First-principles data

Task: estimate the PBEsol result for tetragonal EuB2 (No. 139) (remark: not the ground state).
Answer: elastic constant C33 208.0 GPa, elastic constant C44 -155.5 GPa and largest spin moment on one atom 6.296 μB

Task: estimate the r2SCAN+rVV10 result for monoclinic Tl5InO4 (No. 12).
Answer: electrons per atom (filled shells, In 5p) 0.8, band centre from the valence band top (filled shells, In 5p) -3.67 eV, electrons per atom (filled shells, O 2p) 4.9 and band centre from the valence band top (filled shells, O 2p) -2.48 eV

Q: What does r2SCAN+rVV10 give for the (112) surface of CdZnSe2 (P-4m2) (ending in Se over CdZn)?
A: The surface energy is 0.49 J/m².

Task: estimate the r2SCAN result for tetragonal GaZrS (No. 129).
Answer: interband ε2 (0.5 eV) 24, interband ε2 (0.75 eV) 12, interband ε2 (1 eV) 8.6, interband ε2 (1.25 eV) 11, interband ε2 (1.5 eV) 13 and interband ε2 (2 eV) 14

Task: estimate the an optimally tuned hybrid (PBE-based) result for orthorhombic CaCu2O2 (No. 62).
Answer: tuned share of exact exchange at short range 27.7 % and spread of the Wannier function that it's tuned on 0.90 Å²

Task: estimate the Buckingham (force field) result for anatase (titanium dioxide) (-0.75% uniaxial deformation along [100]).
Answer: volume 11.3 Å³ per atom
In experiments on unstrained TiO2 (I41/amd), the volume is 11.35 Å³/atom (298 K, diffraction).

Task: estimate the HSEsol result for the (100) orthorhombic Cd4HgSeTe4 surface (No. 44) (6.8 Å thin film).
Answer: theoretical smallest direct gap 1.976 eV

Task: estimate the r2SCAN+rVV10 result for Tl(0001) on O-ended PdCoO2(0001) (delafossite structure).
Answer: work of separation 2.48 J/m², work of adhesion (at most twice the metal's surface energy) 0.94 J/m², contact angle 0 degrees and spacing 2.13 Å

Q: What does r2SCAN give for hexagonal Ga3AlO3 (No. 194)?
A: The volume is 11.9 Å³ per atom.

Q: What does r2SCAN give for Pd2Pt4Bi (C2/m)?
A: The states at the Fermi level is 0.83 per eV per atom.

Q: What does r2SCAN give for MgTiCu4In2 (P4/mmm) (remark: metallic, and in good metals electrons carry most of the heat)?
A: The electronic thermal conductivity by Wiedemann Franz at 300 K is 40 W/(m K), the bulk over shear modulus is 2.38, the longitudinal sound speed is 4.71 km/s, the transverse sound speed is 2.45 km/s, the mean sound speed is 2.74 km/s, the Debye temperature is 328 K and the minimum lattice thermal conductivity is 0.87 W/(m K).

Task: estimate the r2SCAN+rVV10 result for orthorhombic Sr2CaS3 (No. 71).
Answer: volume 25.8 Å³ per atom